First-principles data

SbAsSe$_{3}$ (space group Pnma, #62), antisite selenium on the arsenic sublattice; r²SCAN+rVV10 with HSE06 band edges (remark: further charges may be stable); no-phonon line energy for hole trapping by the defect in charge state -1: 0.48 eV; reorganization energy for hole capture by the q = -1 defect: 0.22 eV; ⟨ħω⟩ (h⁺ capture, initial q = -1): 16 meV; HR factor S, lower limit (h⁺ capture, charge state -1): 13.7; ΔE$_{b}$ (classical, nonradiative hole capture, q = -1): 0.07 eV; E$_{em}$ (radiative h⁺ capture, initial charge -1): 0.26 eV
SrAuIn2Ge (space group I4mm); r²SCAN+SOC; E$_{f}$: -0.57 eV/atom
amorphous InGaZnO4, Si on O's site, mean over sites, Fermi level at the valence band's top, against Si and O2 molecules; r²SCAN (remark: the same calculation in HSE06 failed its lab check; a learned potential made the glass; only 1 of 6 sites gave a value); defect formation energy (q = -2): 9.90 eV
CsCeSnS$_{4}$ (space group P2$_{1}$/m, #11); r²SCAN+rVV10; V/N: 30.1 A^3/atom
Cs$_{3}$KCd$_{2}$Sn$_{2}$ (space group Pm, #6); r²SCAN; V/N: 44.7 A^3/atom
AgIn$_{3}$As$_{2}$Se$_{2}$ (space group P$\bar{4}$m2, #115); r²SCAN+rVV10; net magnetic moment μ: 0.00 μ_B/atom
RaSe$_{3}$ (space group P$\bar{4}$2$_{1}$m, #113); r²SCAN+rVV10 shifted to the HSE06 gap; long-wavelength index of refraction: 2.61; high-frequency relative permittivity: 6.82; n(589 nm): 2.92; long-wavelength birefringence: 0.085; double refraction for 589 nm light: 0.168; optical absorption edge at 1 μm⁻¹ (direct transitions only): 2.13 eV
Mg3Cd3S2Se4 (space group P3m1), neutral Se-on-S antisite (next to 4 Mg), 36-atom cell; HSE; calculated widest gap in the density of states around E$_{F}$: 2.090 eV; calculated energy gap between occupied and unoccupied states: 2.090 eV
Y$_{2}$Ru$_{5}$GeB$_{2}$ (space group P4/mbm, #127); r²SCAN; σ$_{abs}$/V for a small spherical nanoparticle in water at λ = 400–700 nm: 12 μm²/μm³; σ$_{abs}$/V for a small spherical nanoparticle in water at λ = 700–1350 nm: 7.1 μm²/μm³
HfGeSi$_{2}$O$_{8}$ (space group I$\bar{4}$m2, #119); vdW-DF2; E$_{f}$: -2.54 eV/atom
Pmc21 ScAlN2(100) [wurtzite (11-20)] on F-43m CdTe(110); r²SCAN+rVV10 with HSE06 band edges; valence band offset of ScAlN$_{2}$ with respect to CdTe: -0.256 eV; conduction band offset of ScAlN$_{2}$ with respect to CdTe: 2.66 eV
Hf$_{2}$ZrNi$_{2}$Pd$_{2}$Sb$_{4}$ (space group Pm, #6); r²SCAN; principal component of the electric field gradient at the zirconium site: -2.39 ×10²¹ V/m²; η$_{Q}$(Zr): 0.43; Zr NQCC (absolute value): 10.2 MHz; highest Zr NQR frequency: 2.95 MHz
C$_{2}$N$_{2}$S (space group Pbca, #61), +2% biaxial strain in the (100) plane; rVV10; elastic strain energy: 0.942 meV atom⁻¹; mean in-plane normal stress in the tension-positive convention: 0.432 GPa
Sr$_{3}$Zn$_{2}$Ge$_{4}$ (space group C2/m, #12); r²SCAN; ħΩ_p: 2.3 eV; rms Fermi velocity: 0.51 ×10⁶ m/s; D(E$_{F}$) including both spins: 0.19 per eV per atom; electron-phonon coupling strength: 0.38; transport electron-phonon coupling constant: 0.44; phonon energy at which the cumulative transport electron-phonon coupling reaches half its total: 9.9 meV
Ta$_{2}$MoOs (space group Fm$\bar{3}$m, #225); r²SCAN; degree of current spin polarization (negative when minority-spin dominated): 0.00 %; lowest Drude plasma frequency in any crystal direction: 4.27 eV; highest Drude plasma frequency along any direction: 4.27 eV; electron mean free path–resistivity product λρ_0: 19.4 10⁻¹⁶ Ω m²; resistivity–mean free path product along the most favorable axis: 19.4 10⁻¹⁶ Ω m²; highest ρλ among the transport axes: 19.4 10⁻¹⁶ Ω m²
CrN (space group P-62m); HSE (remark: without LO-TO splitting); highest phonon wavenumber at q = 0 (without LO–TO splitting): 691 cm-1; vs experimental value: CrN (Fm-3m): highest zone-centre phonon = 403 cm⁻¹ (film, 300 K, far-infrared ellipsometry)